{"compound": "orthorhombic AgCuPd3Sb", "space_group": "Pmmm, no. 47", "system": "superlattice period 1 + 1", "method": "PET-MAD-S 1.6 (machine-learned potential)", "V/N [Å³/atom]": 15.8}
{"compound": "orthorhombic Ga16Pt9Ba2", "space_group": "Immm, no. 71", "method": "r2SCAN meta-GGA", "V/N [Å³/atom]": 17.9}
{"compound": "C8H2Ni2O6", "space_group": "R3m", "method": "r2SCAN+rVV10", "V/N [Å³/atom]": 23.8}
{"compound": "monoclinic Al8Fe3", "space_group": "C2/c, no. 15", "method": "r2SCAN meta-GGA", "V/N [Å³/atom]": 13.6}
{"compound": "trigonal TiInN2", "space_group": "P3, no. 143", "method": "r2SCAN meta-GGA", "V/N [Å³/atom]": 12.8}
{"compound": "monoclinic EuB2F8", "space_group": "C2/m, no. 12", "method": "r2SCAN meta-GGA", "V/N [Å³/atom]": 11.5}
{"compound": "monoclinic Nb2Hf3N5", "space_group": "C2/m, no. 12", "method": "DFT (PBEsol)", "V/N [Å³/atom]": 11.0}
{"compound": "tetragonal CdRh2Ti", "space_group": "P4/mmm, no. 123", "method": "r2SCAN meta-GGA", "V/N [Å³/atom]": 15.4}
{"compound": "half-Heusler SnAuMg", "space_group": "F-43m, no. 216", "method": "r2SCAN meta-GGA", "V/N [Å³/atom]": 22.2, "expt.": "volume = 21.95 Å³/atom (diffraction)"}
{"compound": "rhombohedral Al2YbBa2O6", "space_group": "R-3m, no. 166", "method": "r2SCAN meta-GGA", "V/N [Å³/atom]": 15.7}
{"compound": "monoclinic Y2C3N6", "space_group": "C2/m, no. 12", "system": "(001) in-plane biaxial strain of +1.2%", "method": "DFT (PBEsol)", "V/N [Å³/atom]": 12.7}
{"compound": "tetragonal Cd2SeS", "space_group": "I-42d, no. 122", "method": "r2SCAN+rVV10", "V/N [Å³/atom]": 26.6}
{"compound": "tetragonal Ga8Pd4Ca", "space_group": "I4/mmm, no. 139", "method": "r2SCAN meta-GGA", "V/N [Å³/atom]": 16.3}
{"compound": "orthorhombic AlCm3S6", "space_group": "Cmc2_1, no. 36", "method": "r2SCAN meta-GGA", "V/N [Å³/atom]": 24.1}
{"compound": "rhombohedral PaEuAs2", "space_group": "R-3m, no. 166", "method": "r2SCAN+rVV10", "V/N [Å³/atom]": 26.1}
{"compound": "monoclinic SnBi5S5", "space_group": "C2/m, no. 12", "method": "r2SCAN meta-GGA", "V/N [Å³/atom]": 28.2}